Calculated properties

Crystal; Symmetry; expt.; Functional; Result
La₄Cu₆MnS₁₀; P1̄; volume 19.36 Å³/atom (diffraction); r²SCAN; average volume per atom 19.4 Å^3/atom
Fe2RuGa; F-43m; -; r²SCAN; E_form -0.14 eV/atom
Rb₄HgP₂; R3̄m; -; PBEsol+D3(BJ); lowest optical phonon frequency at Γ (imaginary shown as negative) 44.31 cm-1
SrAlH₄I; C2/m; -; r²SCAN; calculated SOC-corrected minimum direct gap 3.98 eV